tetragonal Ag2 Be1 S4 Si1 (I-4, No. 82), Al(Be), in the growth that favours it most by r2SCAN with HSE06 band edges => formation energy for E_F in the middle of the band gap 0.81 eV
ZnInAlTe2Se2 (P1) by r2SCAN+rVV10 and r2SCAN => wavenumber of the most intense infrared band 321 cm^-1, maximum IR mode intensity 320 km/mol, total IR intensity 1566 km/mol, highest infrared-active longitudinal optical mode frequency 367 cm^-1
triclinic Cl6 Pd1 S2 (P-1, No. 2), at 3 GPa by HSE06+D3 => lowest optical phonon frequency at Γ (imaginary shown as negative) 61.32 cm^-1
rhombohedral Co1 F6 Pu1 (R-3, No. 148) by r2SCAN+U => formation energy -3.25 eV atom⁻¹
Ge–Sb–Se glass (44 at.% Ge, 25 at.% Sb and 31 at.% Se) by r2SCAN with HSE06's shift (remark: a learned potential made the glass) => real part of the refractive index at 1550 nm 4.475
triclinic C14H14O2S2 (P-1, No. 2) by r2SCAN+rVV10 => B/G 2.60, longitudinal sound velocity 3.56 km s⁻¹, shear sound velocity 1.80 km s⁻¹, average elastic wave velocity v_m 2.01 km s⁻¹, Debye temperature (Θ_D) 281 K, minimum phonon thermal conductivity 0.88 W m-1 K-1
cubic K3 O3 Sb1 (P2_13, No. 198) by r2SCAN => atomic volume 20.9 Å^3/atom [experimental value: volume = 20.81 Å³/atom (293 K, diffraction)]
cubic Ga1 Li1 Rh2 (Fm-3m, No. 225) by r2SCAN => Re(ε) at 633 nm -4.9, imaginary part of the relative permittivity at 633 nm 7.4
trigonal Cr8 In1 Ta3 (P3m1, No. 156) by r2SCAN => DOS at E_F 0.55 per eV per atom
O'3-sodium nickel oxide (C2/m, No. 12), at 600 K by r2SCAN+U => median mean free path (MFP) of heat-conducting phonons 7.1 nm, median velocity of the phonons responsible for heat conduction 3.7 km s⁻¹, median phonon lifetime (heat-carrying modes) 1.8 ps
monoclinic As2 Si1 Zr1 (Pm, No. 6) by r2SCAN => principal component of the electric field gradient at the zirconium site 2.88 ×10²¹ V/m², asymmetry parameter of the electric field gradient at Zr 0.53, Zr quadrupolar coupling magnitude 12.2 MHz, highest zero-field quadrupole resonance frequency of the Zr nuclei 3.50 MHz, principal component of the electric field gradient at the silicon site -3.74 ×10²¹ V/m², asymmetry parameter of the electric field gradient at Si 0.48
Heusler MgPd2In by r2SCAN => reflectance at a wavelength of 450 nm 33 %, reflectance at a wavelength of 550 nm 59 %, reflectance at a wavelength of 633 nm 78 %, reflectance at a wavelength of 650 nm 81 %